DFT results

| Formula | Symmetry | Case | experimental value | Method | Result |
|---|---|---|---|---|---|
| Sn₄Ni₃ | #12 | - | - | DFT (PBE) | c33 162 GPa; c44 60.2 GPa; c66 45.1 GPa |
| VNb₃Ta₂C₆ | #156 | - | - | DFT (PBEsol) | c33 556.4 GPa; c44 253.4 GPa; Poisson's ratio (Voigt–Reuss–Hill average) 0.227; vL (polycrystal) 7.868 km s⁻¹; transverse acoustic velocity vT in polycrystalline form 4.674 km s⁻¹; θD from elastic constants 700.8 K |
| SnZnRb₂Te₄ | #121 | at the lattice parameters of Rb₂CdSnTe₄ | - | DFT (PBEsol) | c33 46.45 GPa; c44 5.64 GPa; Poisson's ratio (Voigt–Reuss–Hill average) 0.271; vL (polycrystal) 2.308 km s⁻¹; transverse acoustic velocity vT in polycrystalline form 1.294 km s⁻¹; θD from elastic constants 130.9 K |
| ScCaSb | #139 | - | - | DFT (PBEsol) | c33 103.5 GPa; c44 28.08 GPa; Poisson's ratio (Voigt–Reuss–Hill average) 0.259; vL (polycrystal) 4.653 km s⁻¹; transverse acoustic velocity vT in polycrystalline form 2.655 km s⁻¹; θD from elastic constants 294.0 K |
| rock-salt LiH | - | - | C44 = 42.4 GPa (single crystal, ultrasonic sound velocity) | DFT-LDA | c33 102 GPa; c44 51.6 GPa; c66 51.6 GPa |
| AlCuZr | #194 | - | - | DFT (PBEsol) | c33 148.8 GPa; c44 80.79 GPa; Drude plasma energy ħω_p averaged over directions 3.772 eV; ħω_p,ab 3.397 eV; Drude ħω_p (c-axis component) 4.429 eV; ρ0λ averaged over transport directions 11.53 10⁻¹⁶ Ω m² |
| PdTiSi | #187 | - | - | DFT (PBEsol) | c33 225.3 GPa; c44 75.42 GPa; maximum zone-centre vibrational frequency of the computational cell 359.5 1/cm; Drude plasma energy ħω_p averaged over directions 3.712 eV; ħω_p,ab 2.624 eV; Drude ħω_p (c-axis component) 5.252 eV |
| CuPdLa₂Ge₂ | #187 | - | - | DFT (PBEsol) | c33 98.84 GPa; c44 38.84 GPa; Drude plasma energy ħω_p averaged over directions 2.907 eV; ħω_p,ab 3.471 eV; Drude ħω_p (c-axis component) 1.120 eV; ρ0λ averaged over transport directions 23.51 10⁻¹⁶ Ω m² |
| Ca5Ga | P4/mmm | - | - | DFT (PBEsol) | c33 31.31 GPa; c44 18.30 GPa; Drude plasma energy ħω_p averaged over directions 3.050 eV; ħω_p,ab 3.131 eV; Drude ħω_p (c-axis component) 2.883 eV; ρ0λ averaged over transport directions 24.37 10⁻¹⁶ Ω m² |
| Pb₅Ge₃O₁₁ | #143 | - | C33 = 93 GPa (298 K, ultrasonic pulse superposition), C44 = 22.4 GPa (298 K, ultrasonic pulse superposition), C66 = 21.1 GPa (298 K, ultrasonic) | LAK | c33 85.7 GPa; c44 19.9 GPa; c66 20.2 GPa |
| AgCuZr | #129 | - | - | DFT (PBEsol) | c33 165.6 GPa; c44 65.83 GPa; Drude plasma energy ħω_p averaged over directions 4.084 eV; ħω_p,ab 4.216 eV; Drude ħω_p (c-axis component) 3.807 eV; ρ0λ averaged over transport directions 14.70 10⁻¹⁶ Ω m² |
| SrAuPtSi2 | I-4m2 | - | - | HSE06 hybrid DFT | c33 167.9 GPa; c44 61.52 GPa; Poisson's ratio (Voigt–Reuss–Hill average) 0.303; vL (polycrystal) 4.228 km s⁻¹; transverse acoustic velocity vT in polycrystalline form 2.249 km s⁻¹; θD from elastic constants 280.0 K |
| Mo₂PtNbS₈ | #187 | - | - | rVV10 | c33 53.24 GPa; c44 9.31 GPa; Poisson's ratio (Voigt–Reuss–Hill average) 0.293 |
| Mo₅NbTa₂ | #139 | - | - | DFT (PBEsol) | c33 445.5 GPa; c44 91.79 GPa; Poisson's ratio (Voigt–Reuss–Hill average) 0.312; vL (polycrystal) 5.732 km s⁻¹; transverse acoustic velocity vT in polycrystalline form 2.998 km s⁻¹; θD from elastic constants 395.8 K |
| 3R-NbSe₂ | - | - | - | rVV10 | c33 53.50 GPa; c44 9.68 GPa; Poisson's ratio (Voigt–Reuss–Hill average) 0.284 |
| Ca2AuAl7 | P4mm | - | - | DFT (PBEsol) | c33 154.0 GPa; c44 47.93 GPa; Poisson's ratio (Voigt–Reuss–Hill average) 0.249; vL (polycrystal) 5.739 km s⁻¹; transverse acoustic velocity vT in polycrystalline form 3.318 km s⁻¹; θD from elastic constants 402.8 K |
| Pt₃CaSi | #107 | - | - | DFT (PBEsol) | c33 275.3 GPa; c44 58.28 GPa; Poisson's ratio (Voigt–Reuss–Hill average) 0.333; vL (polycrystal) 4.384 km s⁻¹; transverse acoustic velocity vT in polycrystalline form 2.193 km s⁻¹; θD from elastic constants 282.3 K |
| β-FeB | Pnma | - | - | MS2 | c33 487 GPa; c44 212 GPa; c66 229 GPa |
| CaRbF₃ | #221 | - | - | PBE0 | c33 109 GPa; c44 20.8 GPa; c66 20.8 GPa |
| AlTlPAs | #115 | - | - | DFT (PBEsol) | c33 86.57 GPa; c44 40.93 GPa; Poisson's ratio (Voigt–Reuss–Hill average) 0.289; vL (polycrystal) 4.309 km s⁻¹; transverse acoustic velocity vT in polycrystalline form 2.348 km s⁻¹; θD from elastic constants 267.5 K |
| Ba2YCu3O7 | Pmmm | - | - | RPBE | c33 95.8 GPa; c44 42.2 GPa; c66 74.4 GPa |
| ZnCoHf₂Ge₂ | #156 | - | - | DFT (PBEsol) | c33 197.5 GPa; c44 90.71 GPa; Drude plasma energy ħω_p averaged over directions 2.637 eV; ħω_p,ab 2.817 eV; Drude ħω_p (c-axis component) 2.235 eV; ρ0λ averaged over transport directions 19.56 10⁻¹⁶ Ω m² |
| orthorhombic LaGaO3 | Pnma | - | - | vdW-DF-cx | c33 307 GPa; c44 94.6 GPa; c66 93.9 GPa |
| rock-salt EuS | - | - | C44 = 27.3 GPa (cubic, 77 K) | rev-vdW-DF2 | c33 155 GPa; c44 28.7 GPa; c66 28.7 GPa |
| AlIr₂Sr₂Si | #99 | - | - | HSE12 | c33 29.15 GPa; c44 31.89 GPa; Poisson's ratio (Voigt–Reuss–Hill average) 0.156; vL (polycrystal) 3.734 km s⁻¹; transverse acoustic velocity vT in polycrystalline form 2.383 km s⁻¹; θD from elastic constants 271.3 K |
| B2 RuAl | Pm-3m | - | - | revPBE | c33 306 GPa; c44 121 GPa; c66 121 GPa |
| 1T-PdTe₂ | - | - | Debye temperature = 207 K (CdI2-type 1T, single crystal, calorimetric, specific heat) | rVV10 | c33 65.25 GPa; c44 17.78 GPa; Poisson's ratio (Voigt–Reuss–Hill average) 0.327; vL (polycrystal) 3.329 km s⁻¹; transverse acoustic velocity vT in polycrystalline form 1.688 km s⁻¹; θD from elastic constants 189.7 K |
| Ga₂GeSe | #122 | - | - | HISS | c33 105.0 GPa; c44 49.65 GPa; maximum zone-centre vibrational frequency of the computational cell 309.1 1/cm; Poisson's ratio (Voigt–Reuss–Hill average) 0.244; vL (polycrystal) 4.784 km s⁻¹; transverse acoustic velocity vT in polycrystalline form 2.785 km s⁻¹ |
| PbCaSO₆ | #149 | - | - | DFT (PBEsol) | c33 119.0 GPa; c44 36.86 GPa; Poisson's ratio (Voigt–Reuss–Hill average) 0.309; vL (polycrystal) 5.449 km s⁻¹; transverse acoustic velocity vT in polycrystalline form 2.862 km s⁻¹; θD from elastic constants 412.1 K |
| geversite (PtSb₂) | - | - | C44 = 59 GPa (pyrite, single crystal, 298 K, ultrasonic pulse-echo) | vdW-DF-cx | c33 231 GPa; c44 48.1 GPa; c66 48.1 GPa |
| hcp Co | - | - | C33 = 358.1 GPa (single crystal, 300 K), C44 = 75 GPa (single crystal, ultrasound), C66 = 70.6 GPa (hexagonal, single crystal, 298 K) | BEEF-vdW | c33 383 GPa; c44 89.7 GPa; c66 87.2 GPa |
| HfMgO₃ | #161 | - | - | DFT (PBEsol) | c33 265.0 GPa; c44 99.78 GPa; Poisson's ratio (Voigt–Reuss–Hill average) 0.267; vL (polycrystal) 6.334 km s⁻¹; transverse acoustic velocity vT in polycrystalline form 3.572 km s⁻¹; θD from elastic constants 528.0 K |